DFT results

* Si3Ge2Sn [I-4m2]: SevenNet-0 (machine-learned potential) volume per atom 23.5 Å3/atom
* monoclinic Ba2Au3Sn5 [C2/c, No. 15]: r2SCAN volume per atom 27.4 Å3/atom
* monoclinic CsRbNi12In14 [P2/m, No. 10]: r²SCAN+rVV10 volume per atom 20.0 Å3/atom
* triclinic Bi2Te7Cl8 [P-1, No. 2]: r²SCAN+rVV10 volume per atom 30.5 Å3/atom; vs measured: volume 30.56 Å³/atom (diffraction)
* IrCuAl2 [Cmme], -2.4% uniaxial strain along [010]: PBEsol volume per atom 13.1 Å3/atom
* Eu2DyNbO6 [I4/m]: r2SCAN volume per atom 14.0 Å3/atom
* tetragonal Tl2AlH5 [P4/mmm, No. 123]: LDA volume per atom 14.1 Å3/atom
* orthorhombic Y2Zn4AlGa3 [C222, No. 21]: HSE06 volume per atom 18.3 Å3/atom
* rhombohedral K12BiNb3O16 [R3m, No. 160]: r2SCAN volume per atom 16.6 Å3/atom
* tetragonal Rb4VTe4 [P42/nmc, No. 137]: r²SCAN+rVV10 volume per atom 43.0 Å3/atom
* Sc4In2CN [P-3m1]: r2SCAN volume per atom 17.8 Å3/atom
* trigonal W3MoTe6Se2 [P3m1, No. 156]: r²SCAN+rVV10 volume per atom 24.3 Å3/atom